{"compound": "CuAu-ordered Ga2AsP", "space_group": "P-4m2, no. 115", "method": "DFT-HSE06", "theoretical least direct gap [eV]": 1.90, "theoretical band gap with spin-orbit coupling [eV]": 1.82, "density [g/cm³]": 4.71, "energy above competing phases [meV/atom]": 9, "expt.": "GaP0.5As0.5 (alloy, F-43m): smallest direct gap = 2.04 eV (polycrystal, 1e+17 carriers per cm³, 300 K, electroreflectance), band gap = 2.05 eV"}
{"compound": "triclinic Pb2B2O5", "space_group": "P1, no. 1", "system": "holes", "method": "r2SCAN+SOC", "remark": "The holes are so heavy that they may hop rather than move in bands, which the calculation assumes", "Seebeck coefficient at 300 K (doping 1e+18 per cm³) [μV/K]": 680, "Seebeck coefficient at 300 K (doping 1e+19 per cm³) [μV/K]": 482, "Seebeck coefficient at 300 K (doping 1e+20 per cm³) [μV/K]": 286, "Seebeck coefficient at 300 K (doping 1e+21 per cm³) [μV/K]": 99}
{"compound": "tetragonal Sr2MnGe2O7", "space_group": "P-421m, no. 113", "method": "r2SCAN+U", "mean linear thermal expansion at 300 K [ppm/K]": 12.6, "mean linear thermal expansion from 300 to 1000 K [ppm/K]": 13.8, "fully quasi harmonic thermal expansion at 300 K [ppm/K]": 14.1, "mean Gruneisen parameter at 300 K": 1.41, "thermal pressure at 300 K [MPa/K]": 3.0, "zero point swelling [% of volume]": 0.68}
{"compound": "tetragonal Ta4CoRh", "space_group": "P4/mcc, no. 124", "method": "DFT-r2SCAN", "permittivity at 633 nm (ε1)": -3.7, "permittivity at 633 nm (ε2)": 28}
{"compound": "monoclinic CsCeO(AsO4)", "space_group": "C2/c, no. 15", "method": "DFT-r2SCAN", "mean Bader charge (Cs) [e]": 0.87, "mean Bader charge (Ce) [e]": 2.45, "mean Bader charge (As) [e]": 2.82, "mean Bader charge (O) [e]": -1.23}
{"compound": "LuTe3", "space_group": "P21/c", "method": "r2SCAN+rVV10", "shear modulus [GPa]": 14, "Young's modulus [GPa]": 37}
{"compound": "monoclinic Al7BN8", "space_group": "Cm, no. 8", "system": "Hf_Al, at (0.34, 0.24, 0.17) on the 4b Wyckoff position", "method": "DD-RSH-CAM", "emission width at 300 K (hole capture at charge 0) [eV]": 0.75}
{"compound": "triclinic Cu2Fe5(PO4)6", "space_group": "P-1, no. 2", "method": "r2SCAN+U", "energy above hull [meV/atom]": 0.0, "density [g/cm³]": 3.96}
{"compound": "monoclinic Sc4Mg5Pd2", "space_group": "P2/m, no. 10", "method": "DFT-r2SCAN", "width of hyperbolic range [eV]": 0.00, "mean interband ε2 from 800 to 2500 nm": 42}
{"compound": "monoclinic TaPd8Au2", "space_group": "C2/m, no. 12", "method": "DFT-r2SCAN", "interband ε2 (3 eV)": 15, "interband ε2 (5 eV)": 5.7}
{"compound": "MgCd3Te4", "space_group": "P-43m", "system": "(110) surface, ending in Cd2Te2 over MgCdTe2, from the bulk band edges", "method": "DFT-HSE06", "surface ionization energy [eV]": 5.97}
{"compound": "TaOBr3", "space_group": "P21/m", "method": "DFT-r2SCAN", "static dielectric constant": 22.8}
{"compound": "tetragonal MgAs4", "space_group": "P41212, no. 92", "system": "V_As, Wyckoff site 8b, x = 0.02, y = 0.9, z = 0.13, growth conditions minimizing the defect formation energy", "method": "r2SCAN with HSE06 band edges", "remark": "further charges may be stable", "formation energy with Fermi level in mid gap [eV]": 1.34}
{"compound": "tetragonal ZrNi2In5", "space_group": "I4/mmm, no. 139", "method": "MACE-MPA-0 (machine-learned potential)", "remark": "without LO-TO splitting", "highest zone-center phonon [cm-1]": 179}
{"compound": "sphalerite-type CdSe", "system": "Cd 3d5/2 XPS peak", "method": "DFT-HSE06", "binding energy from the valence band top [eV]": 401.72}
{"compound": "hexagonal HfTaCAs", "space_group": "P-6m2, no. 187", "method": "DFT-r2SCAN", "field gradient Vzz (Hf) [×10²¹ V/m²]": 0.62, "field gradient's asymmetry (Hf)": 0.00, "quadrupole coupling size (Hf) [MHz]": 50.4, "highest NQR line (Hf) [MHz]": 10.8, "field gradient Vzz (Ta) [×10²¹ V/m²]": -3.65, "field gradient's asymmetry (Ta)": 0.00}
{"compound": "cubic BaFeO3", "space_group": "Pm-3m", "system": "+2.4% uniaxial strain along [001]", "method": "DFT (LDA)", "density of states within about 0.2 eV of the Fermi level [states/eV per atom]": 0.236, "spin polarisation near the Fermi level [%]": -18.66, "largest spin moment on one atom [μB]": 2.865}
{"compound": "cubic Cd3ZnS4", "space_group": "P-43m, no. 215", "system": "Li_Zn", "method": "DFT-HSE06", "remark": "further charges may be stable", "transition level above valence band (+1/-1) [eV]": 0.36, "transition level below conduction band (+1/-1) [eV]": 1.97}
{"compound": "1T-TiS2", "space_group": "P-3m1", "system": "-1% uniaxial strain along [0001]", "method": "DFT (LDA)", "volume [Å³/atom]": 17.1, "expt.": "unstrained TiS2 (P-3m1): volume = 18.96 Å³/atom (diffraction)"}
{"compound": "amorphous W61Si39", "method": "DFT-r2SCAN", "remark": "a learned potential made the glass; this method failed its lab check", "total thermal conductivity at 300 K [W/(m K)]": 4.45, "electronic thermal conductivity at 300 K [W/(m K)]": 3.97, "vibrational thermal conductivity at 300 K [W/(m K)]": 0.48}
{"compound": "SiS2", "system": "(010) film, about 12 Å thick, with Te for the outermost S", "method": "DFT-HSE06", "theoretical smallest direct gap [eV]": 2.705}
{"compound": "monoclinic Au8InGe2", "space_group": "C2/m, no. 12", "method": "DFT-r2SCAN", "volume [Å³/atom]": 18.3}
{"compound": "trigonal Nb3Co2Cu", "space_group": "P-3m1, no. 164", "system": "+1% [11-20] uniaxial strain", "method": "r2SCAN+rVV10", "volume [Å³/atom]": 14.1}
{"compound": "Sc2HfInC", "space_group": "P4/mmm", "system": "+0.5% uniaxial strain along [110]", "method": "MACE-MPA-0 (machine-learned potential)", "lowest optical phonon at the zone centre (negative if imaginary) [cm⁻¹]": 84.67}